C18H38Cl4CrO4Zn2 [P-1] by r2SCAN+rVV10 → m*_DOS (electrons) 10 m₀, conduction-band effective DOS at 300 K 8e+20 cm^-3, energy difference from the first conduction band to the next with the same spin 1.45 eV, E_CBM(opposite spin) − E_CBM 1.46 eV, hole DOS mass m_dh 14 m₀, 300 K effective density of valence-band states N_V 1.2e+21 cm^-3
TiVGeN [P-3m1] by r2SCAN → partial DOS of Ti 3d states at E_F per eV and Ti atom 0.93, partial DOS of V 3d states at E_F per eV and V atom 1.09, partial DOS of Ge 4s states at E_F per eV and Ge atom 0.027, partial DOS of Ge 4p states at E_F per eV and Ge atom 0.19, partial DOS of N 2p states at E_F per eV and N atom 0.083
Hf2ZrGeO8 [I-4] by r2SCAN → atomic volume 11 Å³ per atom
CoAsO₄ [No. 12] by r2SCAN+U+rVV10 → hole eff. mass (b direction) 1.4 m₀, hole effective mass along the a axis 4.1 m₀
EuOH [No. 166], -1.5% biaxial strain parallel to (0001) by PBEsol → magnetic moment per atom 2.0 μB/atom
CdSnP₂(100) [I4̄2d]/CdS(100) [F4̄3m] heterojunction, lattice match 2 by r2SCAN+rVV10 (remark: not checked against measurements) → ΔE_v (CdSnP₂ relative to CdS) 1.21 eV, ΔE_c (CdSnP₂ relative to CdS) 0.53 eV
Sr₂SBr₂ [No. 166] by BEEF-vdW → compression modulus 17 GPa
Cu₂AlBS₄ [No. 82] by r2SCAN, at 300 K with vibrations → V(300 K) from r2SCAN with phonon contributions 16.34 Å³ per atom
4H-SnS₂ by HSE06 → calculated max. energy gap near E_F 2.155 eV, calculated ε(lowest unoccupied) − ε(highest occupied) 2.155 eV [measured: band gap 2.22 eV (4-layer polytype, optical absorption)]
Sr₂TcO₄ [No. 139], at T = 300 K by r2SCAN → lattice thermal conductivity κ_L 5.9 W/m·K, κ_lat without phonon-isotope scattering 5.9 W/m·K, lattice thermal conductivity at a grain size of 100 nm 4.2 W/m·K, thermal diffusivity α (lattice only) 2.4 mm²/s, C_V per unit volume 2.44 MJ/(m³ K), heat-capacity-weighted relative anharmonic linewidth (% of phonon frequency) 2.7
FeCuGe₄ [No. 140] by r2SCAN → electric field gradient (EFG) V_zz at germanium nuclei 7.07 ×10²¹ V/m², EFG asymmetry parameter η at the Ge site 0.70, magnitude of the Ge quadrupole coupling constant 33.5 MHz, highest Ge NQR frequency 5.36 MHz
O-terminated diamond(100)–TaNi₂Ga interface by r2SCAN → interfacial energy γ -1.63 J/m2
LiLa₂US₆ [No. 14] by r2SCAN → atomic volume 24 Å³ per atom
Fe₃S₈ [No. 148] by r2SCAN → formation enthalpy -0.3 eV per atom
Be₄Al₅V₃O₁₆ [No. 6] by r2SCAN+U (remark: the magnetic order is undecided) → magnetic moment per atom 0.1 μB/atom
ordered Ge₀.₈Si₀.₂Te [No. 160], (101̄7) surface plane by r2SCAN+rVV10 → E_surf 0.4 J/m2
Ba2MnHfO6 [Fm-3m] by HSE06 → calculated band-gap energy 3.5 eV
Na₂MgPdH₆ [No. 123] by r2SCAN → width of the hyperbolic region 2.27 eV, avg. Im ε_inter for λ from 800 to 2500 nm 3.6
NiPS [P21/c] by r2SCAN → plasma energy ħω_p 2.96 eV, root mean square (RMS) electron velocity on the Fermi surface 3.43 ×10⁵ m/s, resistivity–mean free path product (ρλ) 23.3 ×10⁻¹⁶ Ω m², minimum plasma frequency 2.68 eV, maximum Drude plasma frequency 3.40 eV, best-axis ρλ 18.7 ×10⁻¹⁶ Ω m²
K₄MnBr₆ [No. 167] by r2SCAN+U+rVV10 and HSE06 → maximum polar-mode LO frequency ω_LO 193 cm-1
Fm-3m Ag(110) on F-43m BAs(110) by r2SCAN+rVV10 (remark: this method failed a lab check: work of separation) → W_sep 1.26 J/m2
Gd₃Ga [No. 221] by r2SCAN (remark: with most of the surface rearranged) → elongation of the Wulff polyhedron 1, Wulff shape flatness 1, area fraction of the dominant facet family in the Wulff shape 44 %, weighted surface energy of the Wulff shape 0.921 J/m2, E_form (5 nm NP) -0.111 eV per atom, Wulff shape sphericity Ψ 0.96
ZrMnSi₂ [No. 55] by r2SCAN → atomic volume 15 Å³ per atom [measured: ZrMnSi2 (Immm): volume 14.72 Å³/atom (diffraction)]
Ti₃V₂As₃ [No. 193] by r2SCAN → mean Ti spin magnetic moment including the spin polarization it induces 0.17 μB